* ScP2O7 (P21): HSE06 max abs(m) in O atomic spheres 0.21 μ_B
* Ti3W3Re3Pd(100) surface (P4/mmm): r2SCAN surface energy σ 3.14 J/m²
* SrSnS2 (P21/c): r2SCAN+rVV10 B/G 1.88, longitudinal sound velocity 3.89 km s⁻¹, shear sound velocity 2.17 km s⁻¹, average sound speed v_avg 2.42 km s⁻¹, Debye temperature 243 K, κph,min 0.52 W/m-K
* Cs6Li5AlAs2Te2Se2 (Pma2), (001) surface: r2SCAN+rVV10 surface electron affinity (semilocal DFT) -0.10 eV, surface ionisation energy I at the semilocal level 1.53 eV
* MgNiRh2C (P4/mmm): r2SCAN Ni 3d projected DOS at the Fermi level (states/eV per Ni atom) 0.23, Rh 4d projected DOS at the Fermi level (states/eV per Rh atom) 0.15, C 2p projected DOS at the Fermi level (states/eV per C atom) 0.042
* Li2InNiF8 (Cmmm), pressure: 9 GPa: PBEsol maximum local spin moment 0.785 μ_B
* SrMgCo2Ge2 (P-3m1): r2SCAN second-order elastic constant C11 167 GPa, second-order elastic constant C12 40.3 GPa, second-order elastic constant C13 19.4 GPa, second-order elastic constant C33 135 GPa, second-order elastic constant C44 41.9 GPa, second-order elastic constant C14 15.9 GPa
* Zr2MoRh (P4/mmm), lattice parameters set to Zr2MoAg values: vdW-DF3-opt1 density of states N(E) averaged over approximately EF ± 0.2 eV 0.916 states/eV per atom, mean magnitude of the group velocity on the Fermi surface 3.089 10⁵ m/s
* LaNiZnN (P4/nmm): r2SCAN worst-axis resistivity scaling figure of merit ρ0 × λ 59.4 ×10⁻¹⁶ Ω m²
* BaZr(AsO4)2 (P-3): r2SCAN shifted to the HSE06 gap refractive index perpendicular to the c axis at 589 nm 1.76, refractive index for 589 nm light polarised parallel to the c-axis 1.80
* HfZrZn4 (Immm): r2SCAN volume per atom 16.8 Å^3/atom
* La4Sb2AsTe (P2/m): r2SCAN+rVV10 Bader volume averaged over La sites 24.1 Å^3, Bader volume averaged over Sb sites 43.9 Å^3, Bader volume averaged over As sites 38.3 Å^3, Bader volume averaged over Te sites 42.2 Å^3
* Zn2VN3 (Cmc21), zinc on the nitrogen site (Zn_N), 4a (0, 0.35, 0.85): DD-RSH-CAM (remark: further charges may be stable) (3+/2+) charge transition level above the VBM 0.94 eV, (3+/2+) charge transition level below the CBM 1.82 eV, (2+/+) charge transition level above the VBM 1.38 eV, (2+/+) charge transition level below the CBM 1.38 eV
* Rb4SrNp3O12 (Im-3m): r2SCAN net spin moment 0.00 μB per atom
* SrPd2SbAs (P4/nmm): r2SCAN average partial charge on strontium by Bader partitioning 1.44 e, average partial charge on palladium by Bader partitioning -0.52 e, average partial charge on antimony by Bader partitioning -0.10 e, average partial charge on arsenic by Bader partitioning -0.31 e
* NaBa3TaS6 (R-3c), for T = 600 K: r2SCAN+rVV10 frequency at which the normalised accumulated lattice thermal conductivity reaches 50% 34 cm⁻¹, frequency at which the normalised accumulated lattice thermal conductivity reaches 90% 93 cm⁻¹
* FeSe2 (Pa-3), O on Se's site: r2SCAN with HSE06 band edges unpaired-spin count for q = +2 2, unpaired-spin count for q = 0 0.00
* Zn2SnSiAs4 (I-42m), free holes: r2SCAN with spin–orbit coupling (remark: The undoped crystal's own electrons and holes change the coefficient by 10 μV/K or more up to 10¹⁹ per cm³ at 600 K and up to 10¹⁹ at 900 K, and the second set's often at heavier doping and lower temperature too. Those values, of which some even have their sign reversed, hang on the gap, and on giving electrons and holes the same relaxation time. r2SCAN usually makes a gap too narrow. HSE06 gives these bands a gap of 0.69 eV) Seebeck coefficient at 600 K and a carrier concentration of 1e+18 cm⁻³ 34 μV K⁻¹, Seebeck coefficient at 600 K and a carrier concentration of 1e+19 cm⁻³ 336 μV K⁻¹, Seebeck coefficient at 600 K and a carrier concentration of 1e+20 cm⁻³ 189 μV K⁻¹, Seebeck coefficient at 600 K and a carrier concentration of 1e+21 cm⁻³ 82 μV K⁻¹
* perovskite CaIrO3(121) surface: r2SCAN work function Φ 5.07 eV
* Sc2CuAs (P21/m): r2SCAN second-order elastic constant C44 78.5 GPa, second-order elastic constant C55 46.5 GPa, second-order elastic constant C66 69.7 GPa, second-order elastic constant C15 -8.9 GPa, second-order elastic constant C25 -0.2 GPa, second-order elastic constant C35 -5.7 GPa
* La2TiP2N6 (R-3m): HSE06 calculated band gap Eg 1.95 eV
* MgCo2 (Fd-3m): EAM (force field) wavenumber of the lowest-lying optical phonon at the Brillouin zone centre (negative if imaginary) 115.2 cm⁻¹
* BaTiCuAs2 (I-4m2): r2SCAN electron occupation of the 5p subshell per barium atom 6.0, centre of gravity of the occupied Ba 5p states with respect to the Fermi energy -14.59 eV, electron occupation of the 3d subshell per titanium atom 3.0, centre of gravity of the occupied Ti 3d states with respect to the Fermi energy -2.35 eV, electron occupation of the 3d subshell per copper atom 9.7, centre of gravity of the occupied Cu 3d states with respect to the Fermi energy -3.58 eV
* Ba2ScTaO6 (I4/mmm), on the lattice of Ba2YTaO6: evGW0@r2SCAN calculated smallest direct gap 5.010 eV; vs experiment: unstrained Ba2ScTaO6 (Fm-3m): band gap = 4.66 eV (powder, diffuse reflectance)
* Bi3O3S (R-3): r2SCAN with spin–orbit coupling (remark: The undoped crystal's own electrons and holes change the coefficient by 10 μV/K or more up to 10²¹ per cm³ at 300 K, up to 10²¹ at 600 K and up to 10²¹ at 900 K, and the second set's often at heavier doping and lower temperature too. Those values hang on the overlap, and on giving electrons and holes the same relaxation time. r2SCAN can close a real gap. HSE06 gives these bands no gap) Seebeck coefficient S of the undoped material at room temperature 5 μV K⁻¹, Seebeck coefficient S of the undoped material at 600 K 4 μV K⁻¹, Seebeck coefficient S of the undoped material at 900 K 6 μV K⁻¹
* HfZrO4 (Pc), zirconium vacancy (V_Zr), atomically ordered alloy: HSE06 (remark: v_Zr can rearrange into a lower defect) metastable (2-/3-) charge transition level above the VBM 2.10 eV, metastable (2-/3-) charge transition level below the CBM 3.49 eV, metastable (3-/4-) charge transition level above the VBM 1.77 eV, metastable (3-/4-) charge transition level below the CBM 3.81 eV
* EuHg (Pm-3m), started as Pnma: PBEsol volumetric mass density 10.70 g/cm3, ⟨dNN⟩ 3.288 Å, unit-cell parameter a 3.796 Å, minimum Hg–neighbor distance d_min 3.288 Å; vs experiment: a = 3.88 Å (CsCl type, 298 K)
* SrCa(O2)2 (C2/m), free holes: r2SCAN with spin–orbit coupling Seebeck coefficient at 600 K and a carrier concentration of 1e+18 cm⁻³ 798 μV K⁻¹, Seebeck coefficient at 600 K and a carrier concentration of 1e+19 cm⁻³ 600 μV K⁻¹, Seebeck coefficient at 600 K and a carrier concentration of 1e+20 cm⁻³ 402 μV K⁻¹, Seebeck coefficient at 600 K and a carrier concentration of 1e+21 cm⁻³ 208 μV K⁻¹
* Ta7Se2S (Cm): r2SCAN net spin moment 0.00 μB per atom
* Ca2Pd3Ga4Al (P-4m2): r2SCAN CIELAB lightness L* 85, redness (a*) 5, b* (CIELAB color) 12, C* value in CIELAB color space 13
* Rb2LiMnCl5 (Cmc21): r2SCAN+U+rVV10 magnitude of the Mn quadrupole coupling constant 14.8 MHz, highest Mn NQR frequency 4.17 MHz
* CoInNi4 (Pm): r2SCAN net spin moment 0.65 μB per atom